| Crystal | Space group | System | Functional | Remark | Result | expt. |
|---|---|---|---|---|---|---|
| NaLaS$_2$ (sodium lanthanum sulfide) | R$\bar{3}$m | - | r2SCAN+D3(BJ)-ATM | - | mean electronic relative permittivity 4.748; long-wavelength refractive index (mean over directions) 2.179; birefringence (extraordinary less ordinary index) -0.253 | - |
| LiBiO$_3$ (lithium bismuthate) | R3c | same cell size and shape as LiNbO$_3$ | DFT (PBEsol) | doubtful | mean electronic relative permittivity 6.345; long-wavelength refractive index (mean over directions) 2.519 | - |
| La2O2S | Pnnm | - | DFT (PBEsol) | - | mean electronic relative permittivity 5.815; long-wavelength refractive index (mean over directions) 2.412 | La2O2S (P-3m1): electronic permittivity 4.67; La2O2S (hexagonal, P-3m1): refractive index 2.2 (single crystal) |
| SrNiSeO$_6$ | P312 | same cell size and shape as SrNiTeO$_6$ | HLE16 | doubtful | mean electronic relative permittivity 6.313; long-wavelength refractive index (mean over directions) 2.513 | - |
| Mg5SeS2Te2 | Imm2 | - | DFT (PBEsol) | - | mean electronic relative permittivity 5.039; long-wavelength refractive index (mean over directions) 2.245 | - |
| SrPtO$_3$ | P6$_3$22 | - | DFT (r2SCAN) | - | mean electronic relative permittivity 4.307; long-wavelength refractive index (mean over directions) 2.075; birefringence (extraordinary less ordinary index) 0.580 | - |
| TlHF2 | R-3m | - | DFT-LDA | - | mean electronic relative permittivity 2.440; long-wavelength refractive index (mean over directions) 1.562; birefringence (extraordinary less ordinary index) -0.036 | - |
| CsRbH$_2$S$_2$ | Pm | - | EV93 | - | mean electronic relative permittivity 2.594; long-wavelength refractive index (mean over directions) 1.611 | - |
| CdY$_2$SiO$_6$ | R$\bar{3}$ | - | EV93 | - | mean electronic relative permittivity 4.210; long-wavelength refractive index (mean over directions) 2.052; birefringence (extraordinary less ordinary index) -0.107 | - |
| KSnAlF$_6$ | P1 | - | SG4 | - | mean electronic relative permittivity 2.500; long-wavelength refractive index (mean over directions) 1.581 | - |
| Sr4Mg2SbAs3 | Cm | - | DFT (r2SCAN) | - | mean electronic relative permittivity 7.716; long-wavelength refractive index (mean over directions) 2.778 | - |
| BaSnS$_2$ | P2$_1$/m | - | DFT (PBEsol) | doubtful | mean electronic relative permittivity 9.300; mean lattice thermal conductivity at 300 K 1.038 W/(m K); mean lattice thermal conductivity at 300 K with a single isotope of each element 1.041 W/(m K); long-wavelength refractive index (mean over directions) 3.050 | - |